1. riotintoite (Al(SO4)(OH)·3H2O): r2SCAN+rVV10 quadrupole coupling size (S) 3.55 MHz, highest NQR line (S) 1.98 MHz
2. Fe3Co4Si in I4/mmm, tetragonal: PBEsol+SOC magnetic moment 1.70 μB/atom
3. Ga5AlP4As2 in Cm, monoclinic: DFT (LDA) theoretical band gap 1.14 eV
4. Ti2AlN(0001)/CdAs2(100) interface: r2SCAN+rVV10 shortest distance across 2.46 Å, interface dipole 1.31 eV
5. film of cubic NbN(100) on K2O(111): r2SCAN+rVV10 with HSE06 band edges (remark: this method failed a lab check: a barrier's change between two metals on one substrate) electron barrier 2.46 eV, hole barrier 0.76 eV
6. AlSiP3 in Pnma, orthorhombic, substitutional C on the P site, Wyckoff position 8d at (0.11, 0.06, 0.61), chemical potential limit that minimizes the defect formation energy: r2SCAN with HSE06 band edges formation energy with Fermi level in mid gap 1.98 eV
7. Ba2PoO4 in I4/mmm, tetragonal: r2SCAN with spin–orbit coupling r2SCAN gap with the coupling 0.33 eV
8. hexagonal MnInO3 in P63cm, hexagonal: DFT-HSE06 electronic permittivity 4.90, refractive index 2.21, birefringence 0.105, reflectance below the gap 0.143, electronic polarisability 7.82 Å³ per formula unit
9. Zr4Si2CN in P-3m1, trigonal: DFT-HSE06 lowest optical phonon at the zone centre (negative if imaginary) 88.34 cm⁻¹
10. ScAuGa2 in Cmcm: DFT-r2SCAN electrons per atom (filled shells, Ga 4p) 2.5, band centre from the Fermi level (filled shells, Ga 4p) -3.88 eV
11. La3FeInS7 in P63, hexagonal: DFT-r2SCAN rms displacement at 298 K (S, c) 0.105 Å, rms displacement at 298 K (S, perpendicular to c) 0.102 Å
12. cubic spinel ZnGa2O4: a hybrid's calculation of manganese's light (HSE06 ΔSCF on r2SCAN+U's structure, scaled to measurement) energy of Mn²⁺'s emission 2.419 eV